Computed values

r2SCAN+U predicts that Li5NiSi2O8 (C2) has a formation energy relative to the convex hull of 65 meV/atom and a density ρ of 2.80 g/cm3. Measurements on Li3PO4 (Pmn21) find a density of 2.479 g/cm³ (lithiophosphate, calculated from lattice constants, X-ray cell). r²SCAN predicts that β-Li3PO4 (Pmn21) has a formation energy relative to the convex hull of 0.0 meV/atom, a crystal binding energy relative to isolated atoms of 5.02 eV/atom and a density ρ of 2.51 g/cm3. r²SCAN gives Li₄Ba₃P₄ (No. 71) a formation energy relative to the convex hull of 0.0 meV/atom, a crystal binding energy relative to isolated atoms of 3.42 eV/atom and a density ρ of 3.76 g/cm3. r2SCAN+U+rVV10 gives Na2VBr4 (Cmmm) a formation energy relative to the convex hull of 18 meV/atom and a density ρ of 3.61 g/cm3. r2SCAN+rVV10 gives K₃CeY₃Te₈ (No. 166) a formation energy relative to the convex hull of 52 meV/atom, a crystal binding energy relative to isolated atoms of 4.26 eV/atom, a density ρ of 4.61 g/cm3 and a DFT+SOC formation energy of -1.581 eV/atom. In experiments on MoI3 (phase not stated), the formation enthalpy is -113 kJ/mol. r2SCAN+U+rVV10 predicts that MoI₃ (No. 193) has a formation energy relative to the convex hull of 26 meV/atom, a density ρ of 5.27 g/cm3 and a DFT+SOC formation energy of -0.450 eV/atom. Experimentally, ZnAl2S4 (wurtzite, P63mc) has a density of 2.63 g/cm³ (prepared at 1100 C, pycnometry). r²SCAN predicts that ZnAl₂S₄ (No. 6) has a formation energy relative to the convex hull of 65 meV/atom, a crystal binding energy relative to isolated atoms of 4.06 eV/atom and a density ρ of 2.81 g/cm3. r2SCAN+U predicts that CeVO₃ (No. 14) (remark: One compound that might be among its lowest competing phases, Ce16O27 (from the Materials Project, space group P1, with 86 atoms in its primitive cell), went uncalculated, so the energy above the hull may be too low) has a formation energy relative to the convex hull of 0.0 meV/atom. r²SCAN gives BaSrCu₃CmO₇ (No. 25) (remark: One compound that might be among its lowest competing phases, Ba8Sr2Cu15Cm5O35 (structure by analogy, space group Pmm2, with 65 atoms in its primitive cell), went uncalculated, so the energy above the hull may be too low) a formation energy relative to the convex hull of 21 meV/atom. r2SCAN+rVV10 predicts that CsRbP₃ (No. 69) has a formation energy relative to the convex hull of 2 meV/atom, a crystal binding energy relative to isolated atoms of 3.04 eV/atom and a density ρ of 3.11 g/cm3. r2SCAN+rVV10 predicts that C18H22CuN4O6 (P-1) has a formation energy relative to the convex hull of 163 meV/atom, a crystal binding energy relative to isolated atoms of 4.84 eV/atom and a density ρ of 1.62 g/cm3. r²SCAN predicts that HgCrNpO₆ (No. 15) has a formation energy relative to the convex hull of 76 meV/atom, a crystal binding energy relative to isolated atoms of 4.89 eV/atom, a density ρ of 7.88 g/cm3 and a DFT+SOC formation energy of -2.103 eV/atom. r2SCAN+U gives CrSnF₄ (No. 15) a formation energy relative to the convex hull of 82 meV/atom, a density ρ of 4.72 g/cm3 and a DFT+SOC formation energy of -2.547 eV/atom. r²SCAN predicts that NaTlHgF6 (P42nm) has a formation energy relative to the convex hull of 29 meV/atom, a crystal binding energy relative to isolated atoms of 3.08 eV/atom, a density ρ of 6.37 g/cm3 and a DFT+SOC formation energy of -2.072 eV/atom. r²SCAN predicts that Tl₂PaF₇ (No. 15) has a formation energy relative to the convex hull of 0.0 meV/atom, a crystal binding energy relative to isolated atoms of 4.96 eV/atom, a density ρ of 7.72 g/cm3 and a DFT+SOC formation energy of -3.257 eV/atom. r2SCAN+U predicts that NaDyNiWO6 (P21) (remark: 4f levels left out) has a formation energy relative to the convex hull of 2 meV/atom, a density ρ of 7.70 g/cm3 and a net magnetic moment excluding 4f moments of 0.00 μB per formula unit.